When MoP [Pnma, No. 62] is calculated with r2SCAN, the modulus of rigidity (G) is 120 GPa, the Young's modulus is 301 GPa, the Poisson's ratio is 0.25, the density is 7.26 g/cm3, the inverse volume compressibility is 197 GPa and the universal anisotropic index is 0.44. When MoP (P-6m2) is measured, the density is 7.34 g/cm³. When MoP (WC-type hexagonal, P-6m2) is measured, the bulk modulus is 213 GPa (powder, 300 K, high-pressure synchrotron XRD).

We ran r2SCAN on Dy$_{4}$CrGa$_{12}$ [Im$\bar{3}$m, No. 229] and found that its modulus of rigidity (G) is 50.8 GPa, its Young's modulus is 126 GPa, its Poisson's ratio is 0.24, its density is 8.07 g/cm3, its inverse volume compressibility is 80.9 GPa and its universal anisotropic index is 0.01.

When Sr$_{7}$In$_{3}$O$_{2}$ [Cmmm, No. 65] is calculated with PBEsol, the modulus of rigidity (G) is 27 GPa and the Young's modulus is 65 GPa.

When YSbO$_{2}$S [P2$_{1}$/m, No. 11] is calculated with r2SCAN, the modulus of rigidity (G) is 35.0 GPa, the Young's modulus is 91.5 GPa, the Poisson's ratio is 0.31, the density is 5.11 g/cm3, the inverse volume compressibility is 76.4 GPa and the universal anisotropic index is 1.5.

When Ba$_{3}$MgFe$_{2}$O$_{9}$ [P$\bar{3}$m1, No. 164] is calculated with r2SCAN+U, the modulus of rigidity (G) is 75.6 GPa, the Young's modulus is 188 GPa, the Poisson's ratio is 0.24, the density is 6.11 g/cm3, the inverse volume compressibility is 122 GPa and the universal anisotropic index is 0.50.

When As$_{2}$S$_{5}$ [Fdd2, No. 43] is calculated with r2SCAN+rVV10, the modulus of rigidity (G) is 7.0 GPa, the Young's modulus is 17.3 GPa, the Poisson's ratio is 0.24, the density is 2.67 g/cm3, the inverse volume compressibility is 9.5 GPa and the universal anisotropic index is 5.5.

When Ni$_{3}$CdGe$_{2}$ [P6/mmm, No. 191] is calculated with r2SCAN, the modulus of rigidity (G) is 62 GPa and the Young's modulus is 163 GPa.

We ran r2SCAN on Ni$_{8}$GaSi$_{2}$ [C2/m, No. 12] and found that its modulus of rigidity (G) is 62.6 GPa, its Young's modulus is 169 GPa, its Poisson's ratio is 0.35, its density is 8.30 g/cm3, its inverse volume compressibility is 190 GPa and its universal anisotropic index is 2.7.

When Ca$_{4}$Fe$_{9}$O$_{17}$ [C2, No. 5] is calculated with r2SCAN, the modulus of rigidity (G) is 61 GPa and the Young's modulus is 161 GPa.

We ran r2SCAN+rVV10 on Cs$_{2}$Te$_{2}$S [Pnma, No. 62] and found that its modulus of rigidity (G) is 8 GPa and its Young's modulus is 21 GPa.

We ran r2SCAN on Re$_{3}$P$_{4}$ [C2/m, No. 12] and found that its modulus of rigidity (G) is 149 GPa, its Young's modulus is 356 GPa, its Poisson's ratio is 0.19, its density is 11.1 g/cm3, its inverse volume compressibility is 193 GPa and its universal anisotropic index is 0.31.

We ran r2SCAN on Na3MoF6 [P21/c] and found that its modulus of rigidity (G) is 21 GPa and its Young's modulus is 56 GPa.

We ran r2SCAN on BaRuIrGe$_{2}$ [I$\bar{4}$m2, No. 119] and found that its modulus of rigidity (G) is 53.1 GPa, its Young's modulus is 129 GPa, its Poisson's ratio is 0.21, its density is 9.09 g/cm3, its inverse volume compressibility is 66.0 GPa and its universal anisotropic index is 1.0.

We ran r2SCAN on LuWO$_{4}$Cl [P$\bar{1}$, No. 2] and found that its modulus of rigidity (G) is 28 GPa and its Young's modulus is 75 GPa.

When Mg$_{2}$Au$_{3}$In [P4/mmm, No. 123] is calculated with r2SCAN, the modulus of rigidity (G) is 11.8 GPa, the Young's modulus is 33.9 GPa, the Poisson's ratio is 0.43, the density is 11.3 g/cm3, the inverse volume compressibility is 86.3 GPa and the universal anisotropic index is 1.5.

When SrRu2Ga2C [P4/mmm] is calculated with r2SCAN, the modulus of rigidity (G) is 96.3 GPa, the Young's modulus is 234 GPa, the Poisson's ratio is 0.22, the density is 7.56 g/cm3, the inverse volume compressibility is 130 GPa and the universal anisotropic index is 0.40.